Calculated properties

- sodium silver chloride (Na$_{2}$Ag$_{3}$Cl$_{5}$) (space group C2/m): r2SCAN+D3(BJ)-ATM calculated band gap 2.35 eV
- Mg(SO3F)2·2H2O (space group P-1): HSE06+D3 calculated band gap 7.91 eV
- calcium hafnium bromide (CaHfBr$_{6}$) (space group R$\bar{3}$): G0W0 with spin-orbit coupling calculated band gap 5.19 eV
- LiLaOTe (space group P4/nmm): HSE06 calculated band gap 2.97 eV
- aluminum metaborate (space group P2$_{1}$): r2SCAN+rVV10 calculated band gap 7.13 eV
- LiMgAlF6 (space group P312): DD-r2SCANH calculated band gap 14.47 eV
- ScBN2 (space group P4/mmm): PBE calculated band gap 0.00 eV
- rhombohedral germanium monoselenide: HSE06 calculated band gap 0.64 eV [measured: GeSe (Pnma): band gap = 1.13 eV (single crystal, room-temperature absorption)]
- cesium thallium lanthanum iodide (Cs$_{2}$TlLaI$_{6}$) (space group Fm$\bar{3}$m): HSEsol calculated band gap 3.62 eV
- B$_{2}$AsSb (space group R3m), +0.75% uniaxial strain along [0001]: RPBE calculated band gap 0.75 eV
- C15 TaV2 (space group Fd-3m), +3% biaxial strain in the (001) plane: PBE calculated band gap 0.00 eV [measured: unstrained TaV2 (C-15, Fd-3m): band gap = 0 eV (a metal, no gap)]
- Zr2N2S (space group P-3m1), -1% biaxial strain in the (0001) plane: PBEsol calculated band gap 0.53 eV [measured: Zr2N2S (P63/mmc): optical gap = 2.9 eV (film, nanostructure, 99 nm, ellipsometry)]
- LiTiSbO5 (space group P-1): HSE06 calculated band gap 4.40 eV
- Ba2PdTe (space group R-3m): HSE06 calculated band gap 1.13 eV
- RbTa(BO$_{3}$)$_{2}$ (space group R$\bar{3}$): DD-r2SCANH with spin-orbit coupling calculated band gap 6.28 eV
- GaSbH2Cl2 (space group Imm2): HSE06 calculated band gap 3.10 eV